Simulation summary

r²SCAN with HSE06 band edges gives V_Si in garnet-type Ca3In2Si3O12 (remark: further charges may be stable) an emission FWHM at room temperature for hole capture in charge state -1 of 0.77 eV.
r²SCAN + SOC predicts that LuCuO2 (R-3m) has a spin splitting of the valence band of 0.00 meV, a valence-band spin-splitting strength αv of 0.00 eV Å, a SOC-induced conduction-band spin splitting of 0.00 meV and a conduction-band spin-splitting constant α of 0.00 eV Å.
r²SCAN+U and HSE06 gives MgCr2Ge4O12 (C2) a C46 of -15.5 GPa.
r²SCAN gives CaHf(BO3)2 (R-3, no. 148) a calculated density of 4.98 g/cc, a signed distance to the hull of all other phases (positive above) of -4 meV/atom and an atomisation energy per atom of 6.97 eV/atom.
r²SCAN+rVV10 predicts that P41212 SiO2(001) on Fd-3m MgSc2S4(100) has a shortest interfacial contact distance of 1.89 Å.
r²SCAN+rVV10 predicts that a Te (10-10)/Ga4GeO8 (001) junction has a work of separation of 0.369 J m⁻², a shortest interfacial contact distance of 2.91 Å and a potential step due to the interface dipole of -0.461 eV.
HSE06 + SOC predicts that holes in MoTeO6 (R-3) has a Seebeck coefficient at room temperature and a carrier concentration of 1e+18 cm⁻³ of 742 μV/K, a Seebeck coefficient at room temperature and a carrier concentration of 1e+19 cm⁻³ of 544 μV/K, a Seebeck coefficient at room temperature and a carrier concentration of 1e+20 cm⁻³ of 346 μV/K and a Seebeck coefficient at room temperature and a carrier concentration of 1e+21 cm⁻³ of 151 μV/K.
r²SCAN predicts that Zr5CuSb3 (P6_3/mcm, no. 193) has an electron occupation of the 4d subshell per zirconium atom of 3.3, a barycentre of the filled part of the Zr 4d band referenced to the Fermi energy of -2.05 eV, an electron occupation of the 3d subshell per copper atom of 9.6, a barycentre of the filled part of the Cu 3d band referenced to the Fermi energy of -3.37 eV, an electron occupation of the 5s subshell per antimony atom of 1.5 and a barycentre of the filled part of the Sb 5s band referenced to the Fermi energy of -10.33 eV.
r²SCAN gives V2FeNi (P4/mmm, no. 123) a mean atomic spin moment of vanadium including its induced spin density of 2.02 Bohr magnetons and a mean atomic spin moment of iron including its induced spin density of 2.23 Bohr magnetons.
r²SCAN+U predicts that CoGeIrO6 (P-31c, no. 163) has a Vzz(Co) of 9.18 ×10²¹ V/m², a Co quadrupolar asymmetry parameter ηQ of 0.43, an absolute value of the nuclear quadrupole coupling constant of cobalt of 93.3 MHz, a highest Co NQR frequency of 19.6 MHz, a Vzz(Ge) of 2.04 ×10²¹ V/m² and a Ge quadrupolar asymmetry parameter ηQ of 0.56.
r²SCAN gives Sc6ReO12 (R-3, no. 148) a calculated density of 5.01 g/cc, a signed distance to the hull of all other phases (positive above) of 13 meV/atom and an atomisation energy per atom of 6.84 eV/atom.
HSE gives pyroxene SrMnGe2O6 an electronic dielectric constant of 3.28, a real part of the refractive index of 1.81, an optical anisotropy Δn of 0.040, a below-gap reflectance of 0.083 and an optical polarizability of 13.5 Å³ per formula unit.
r²SCAN gives Y4Ir3Ag (P4/mmm, no. 123) a magnetization M of 0.00 μB per atom.
r²SCAN + SOC predicts that negative charge carriers (e⁻) in CsCl-type RhAl (remark: The undoped crystal's own electrons and holes change the coefficient by 10 μV/K or more up to 10²¹ per cm³ at 300 K, up to 10²¹ at 600 K and up to 10²¹ at 900 K, and the second set's often at heavier doping and lower temperature too. Those values hang on the overlap, and on giving electrons and holes the same relaxation time. HSE06 gives these bands no gap) has a maximum power factor divided by relaxation time at room temperature of 0.95 ×10¹⁰ W/(m K² s), a maximum power factor divided by relaxation time at 600 K of 4.7 ×10¹⁰ W/(m K² s) and a maximum power factor divided by relaxation time at 900 K of 12 ×10¹⁰ W/(m K² s).
r²SCAN and r²SCAN+rVV10 predicts that Au2(SeO3)2(SeO4) (Cmc2_1, no. 36) (remark: signs depend on the cell's orientation) has an electronic contribution to the Pockels coefficient r33 of 0.42 pm/V, an electronic contribution to the Pockels coefficient r13 of -0.71 pm/V, an electronic contribution to the Pockels coefficient r23 of -0.35 pm/V, an electronic contribution to the Pockels coefficient r42 of -0.56 pm/V and an electronic contribution to the Pockels coefficient r51 of -0.88 pm/V.
HSE predicts that Li4CoSnO6 (C2, no. 5) has a largest absolute integrated magnetization in any Co atomic sphere of 1.07 Bohr magnetons.
r²SCAN gives Ta5NbRh2 (P-4m2, no. 115) a mean atomic volume of 17.0 Å³ per atom.
r²SCAN gives a neutral In vacancy in CaInGe (P63/mmc) (36-atom cell) an avg. 1NN radial relaxation around the defect (+ outward, − inward) of -0.173 Å and a maximum host-atom displacement of 0.433 Å.
r²SCAN with HSE06 band edges gives O_i in La2Ti2O7 (P2_1, no. 4) a no. of unpaired electrons for defect charge +3 of 1, a no. of unpaired electrons for defect charge +2 of 0.00, a no. of unpaired electrons for defect charge 0 of 0.00 and a no. of unpaired electrons for defect charge -2 of 0.00.
r²SCAN+D4 gives Er2SbI2 (P-3m1) a ΔEf of -1.46 eV/atom.
r²SCAN+D4 predicts that YSbSe (P4/nmm, no. 129) has a ΔEf of -1.55 eV/atom.
r²SCAN+U predicts that SrCrAsO6 (P312, no. 149) has an electron band mass of 5.60 m_e.
r²SCAN + SOC predicts that double perovskite Ca2CrSbO6 has a magnetic anisotropy energy (MAE) of 0.0045 meV per magnetic atom and a spin magnetization of 0.30 T. In the lab, Ca2CrSbO6 (P21/c) shows a saturation moment per atom of 0.236 μB (powder, 5 K, magnetometry).
r²SCAN+rVV10 gives Pr7C3I10 (P-1, no. 2) a DOS at EF of 0.21 per eV per atom.